Calculated properties

Formula & Space group & Case & Method & Calculated bandgap energy [eV] & measured \\
\hline
NbO2F & P4/mmm & - & r2SCAN+rVV10 & 1.40 & NbO2F (alloy, Pm-3m): band gap = 3.1 eV (diffuse reflectance) \\
InCu$_2$Ag$_3$ & P$\bar{6}$m2 & -1.5% isotropic strain within the (0001) plane & PBE & 0.00 & - \\
CaBa$_2$F$_6$ & P$\bar{6}$2m & - & DD-r2SCANH with spin-orbit coupling & 10.85 & - \\
Pt2CdSe3 & P-3m1 & - & HSE06 & 0.00 & - \\